crystal; space group; system; observed; functional; bulk resistivity at room temperature [μΩ cm]
Be; P63/mmc; +1.5% biaxial strain in the (10-10) plane; unstrained Be (P63/mmc): resistivity = 4 μΩ cm (298 K, conductivity); DFT-PBEsol; 4.0
B1 LaS; -; -; resistivity = 30 μΩ cm (NaCl type); DFT-r2SCAN; 18.2
A15 Nb₃Sb; -; -3.6% uniaxial strain along [001]; unstrained Nb3Sb (Pm-3n): resistivity = 72 μΩ cm (single crystal, 300 K, four-probe ac); DFT-PBEsol; 59.6
B2 RuGa; -; -; -; DFT-PBEsol; 11.2
LuNi₂ Laves phase; -; -; -; DFT-PBEsol; 23.5
rock-salt ZrN; Fm-3m; -3% biaxial strain in the (001) plane; unstrained ZrN (NaCl type, Fm-3m): resistivity = 13.6 μΩ cm (298 K); DFT-PBEsol; 9.6
Ni₃PdIn₂; P6̄m2; -; -; DFT-PBEsol; 50.3
fluorite-type LuH2; Fm-3m; -; resistivity = 9.3 μΩ cm (cubic fluorite, 295 K, four-probe resistivity); DFT-PBEsol; 11.8